Computed values

We ran r2SCAN with HSE06 band edges on Al vacancy in SrAl4O7 (C2/c) (site 8f at 0.12 0.44 0.77, in the growth that favours it most) and found that its formation energy with the Fermi level at midgap is 3.45 eV. We ran r2SCAN+U+rVV10 on Rb3Hg2MnCl9 (P-3m1, No. 164) and found that its calculated minimum direct band gap is 0.94 eV and its calculated band gap including spin-orbit coupling is 0.46 eV. We ran r²SCAN on a (112)-oriented Fe3Co4Al surface (P4/mmm, No. 123) and found that its specific surface energy is 2.66 J m-2. When BaCaV2O7 (Pnma) is calculated with r²SCAN, the one-dimensional rms displacement of Ba atoms at 0 K is 0.042 Å, the one-dimensional rms displacement of Ca atoms at 0 K is 0.051 Å, the one-dimensional rms displacement of V atoms at 0 K is 0.042 Å and the one-dimensional rms displacement of O atoms at 0 K is 0.067 Å. When Bi3SbS6 (P21) is calculated with r2SCAN+rVV10 with the gap of HSE06, with independent particles, the imaginary part of the film's refractive index at 248 nm is 2.73 and the optical constant n of the film at a wavelength of 248 nm is 2.56. We ran r²SCAN on Ba2(CO3)F2 (Pbcn, No. 60) and found that its electron DOS mass mde is 1.2 m₀, its electron effective density of states (Nc) at 300 K is 3.3e+19 per cm³, its energy separation to the next conduction band is 0.12 eV, its hole effective mass mh* is 8.4 m₀, its hole density-of-states effective mass is 8.9 m₀ and its Nv at 300 K is 6.7e+20 per cm³. We ran SCAN on NaSb (P21/c, No. 14) and found that its E_form is -0.39 eV/atom. In experiments on it, the formation enthalpy is -66.2 kJ/mol (at 298 K). When a self-trapped hole (STH) in Sr3AlAs3 (Cmce, No. 64) is calculated with r2SCAN+rVV10 (remark: no self-trapped carrier was found), the polaron binding energy is 0.00 eV. We ran r²SCAN on FrLuO2 (P63/mmc, No. 194) and found that its EFG tensor eigenvalue Vzz for Fr is -55.9 ×10²¹ V/m², its francium electric field gradient (EFG) asymmetry parameter is 0.00, its EFG tensor eigenvalue Vzz for Lu is 24.3 ×10²¹ V/m², its lutetium electric field gradient (EFG) asymmetry parameter is 0.00, its Lu NQCC (absolute value) is 2052 MHz and its highest NQR transition frequency for Lu is 440 MHz. When Zr2MoGa (P4/mmm, No. 123) is calculated with r²SCAN, the PDOS(EF) of zirconium 4d orbitals per eV per atom of Zr is 0.51, the PDOS(EF) of molybdenum 4d orbitals per eV per atom of Mo is 0.49, the PDOS(EF) of gallium 4s orbitals per eV per atom of Ga is 0.014 and the PDOS(EF) of gallium 4p orbitals per eV per atom of Ga is 0.34. We ran HSE06+SOC on the AlGaAs (6.25% Al)–AlAs heterointerface (substrate: GaAs(110)) and found that its conduction-band offset (AlAs minus Al0.0625Ga0.9375As) is 0.047 eV, its valence-band offset (Al0.0625Ga0.9375As minus AlAs) is 0.545 eV, its calculated band gap of Al0.0625Ga0.9375As is 1.377 eV and its calculated band gap of AlAs is 1.969 eV. When gamma-MgH2 (Pbcn, No. 60) is calculated with r²SCAN, the mean LO phonon frequency ωLO is 137 meV. We ran r2SCAN with HSE06 band edges on B-site Si in CaMgB14 (Imma, No. 74) (Wyckoff site 8h, x = 0, y = 0.14, z = 0.38, growth conditions giving the lowest defect formation energy) and found that its E_form at the VBM (q = +1) is 1.18 eV and its E_form at the VBM (q = 0) is 2.92 eV. When Au8ZnSn2 (C2/m, No. 12) is calculated with r²SCAN, the 450 nm reflectance is 65 %, the 550 nm reflectance is 73 %, the 633 nm reflectance is 77 % and the 650 nm reflectance is 78 %. When AuInSTe (Cm, No. 8) is calculated with HSE, the average volume per atom is 29.6 Å^3/atom. We ran r2SCAN+SOC on conduction electrons in cubic antiperovskite Sr3PN (remark: The undoped crystal's own electrons and holes change the coefficient by 10 μV/K or more up to 10¹⁸ per cm³ at 900 K, and the second set's often at heavier doping and lower temperature too. Those values hang on the gap, and on giving electrons and holes the same relaxation time. r2SCAN usually makes a gap too narrow. HSE06 gives these bands a gap of 1.29 eV) and found that its Seebeck coefficient at 900 K and a carrier concentration of 1e+18 cm⁻³ is -381 uV/K, its Seebeck coefficient at 900 K and a carrier concentration of 1e+19 cm⁻³ is -381 uV/K, its Seebeck coefficient at 900 K and a carrier concentration of 1e+20 cm⁻³ is -198 uV/K and its Seebeck coefficient at 900 K and a carrier concentration of 1e+21 cm⁻³ is -71 uV/K. We ran r²SCAN on Ac2AgO4 (I4/mmm, No. 139) and found that its real permittivity ε′ at 633 nm is 1.8 and its ε2 at 633 nm is 0.67. When ZrSSe (P21/m, No. 11) (biaxially strained by -1.5% in the (100) plane) is calculated with r2SCAN+D3(BJ), the lowest ω_opt(Γ) (< 0 if imaginary) is 70.66 cm⁻¹. We ran r²SCAN on SrCaZnAsP (Cmc21, No. 36) (temp. 300 K) and found that its wavenumber below which vibrational modes carry 50% of the heat current is 50 cm⁻¹ and its wavenumber below which vibrational modes carry 90% of the heat current is 147 cm⁻¹. When a Cd-on-Rb antisite defect in Rb2Cd(SeO3)2 (R-3m, No. 166) (in the growth regime where the defect forms most readily) is calculated with r2SCAN with HSE06 band edges, the E_form at the VBM (q = +1) is -0.63 eV, the E_form at the VBM (q = 0) is 2.28 eV and the E_form at the VBM (q = -1) is 5.66 eV. We ran r²SCAN on ZrAu8 (I4/mmm, No. 139) and found that its lightness in the CIE L*a*b* color space is 72, its a* is 17, its CIELAB b* is -4 and its metric chroma C*ab is 17. We ran r2SCAN+rVV10 on ordered ZrSe0.5S1.5 (C2/m, No. 12) and found that its E above hull is 10 meV atom⁻¹, its cohesive energy per atom is 5.71 eV/atom and its ρ is 4.09 g/cm3. When conduction electrons in Cs2KSmCl6 (Fm-3m, No. 225) is calculated with r2SCAN+SOC, the Seebeck coefficient at 300 K and a carrier concentration of 1e+18 cm⁻³ is -631 uV/K, the Seebeck coefficient at 300 K and a carrier concentration of 1e+19 cm⁻³ is -434 uV/K, the Seebeck coefficient at 300 K and a carrier concentration of 1e+20 cm⁻³ is -245 uV/K and the Seebeck coefficient at 300 K and a carrier concentration of 1e+21 cm⁻³ is -98 uV/K. We ran r²SCAN on Ba2LaPd9 (R-3m, No. 166) and found that its Im ε_inter at ħω = 3 eV is 13 and its Im ε_inter at ħω = 5 eV is 6.9.